Computed values

## MnNi$_2$Pd$_2$Cu$_3$ [P4mm]
r2SCAN results
net moment: 0.60 μB per atom

## La$_5$ScMg$_2$ [I4/mmm]
r2SCAN results
net moment: 0.00 μB per atom

## Ca$_2$NiCoSi$_4$O$_{12}$ [C2]
r²SCAN+U results
net moment: 0.00 μB per atom

## wurtzite AlN [P63mc]
r2SCAN results
net moment: 0.00 μB per atom

## Li$_2$Mn$_3$I$_8$ [R$\bar{3}$m]
r²SCAN+rVV10 results
net moment: 0.00 μB per atom

## Cs$_2$CaMnBr$_6$ [P$\bar{3}$m1]
r²SCAN+U+rVV10 results
net moment: 0.00 μB per atom

## La$_5$Cu [C2/m]
r2SCAN results
net moment: 0.00 μB per atom

## AgInS$_2$ (silver indium sulfide) [P3m1]
r2SCAN results
net moment: 0.00 μB per atom

## Heusler Co$_2$MnGa [Fm$\bar{3}$m], ε = +1.6% along [110], all other strain components zero
LDA results
net moment: 1.02 μB per atom
experiment: unstrained Co2MnGa (L21 full Heusler (Cu2MnAl type), Fm-3m): saturation moment per atom = 1.012 μB (magnetometry)

## CrSn$_2$O$_6$ [P4$_2$/mnm]
LDA results
net moment: 0.22 μB per atom

## La$_5$Ir$_2$Ag [I4/mcm]
r2SCAN results
net moment: 0.10 μB per atom

## EuCd$_2$P$_2$ [P$\bar{3}$m1]
revPBE+D3 results
net moment: 1.40 μB per atom
experiment: saturation moment per atom = 1.38 μB (trigonal CaAl2Si2-type, 1.8 K, magnetometry)

## DyHg$_7$ [I4/mmm]
r2SCAN results
remark: 4f moments left out
net moment: 0.00 μB per atom

## Zr2NiPt9 [P4/mmm]
r2SCAN results
net moment: 0.00 μB per atom

## NaHg$_2$In$_2$ [I4/mmm]
r2SCAN results
net moment: 0.00 μB per atom

## Fe$_2$HfSi$_2$ [Pbcm]
optB86b-vdW results
net moment: 0.18 μB per atom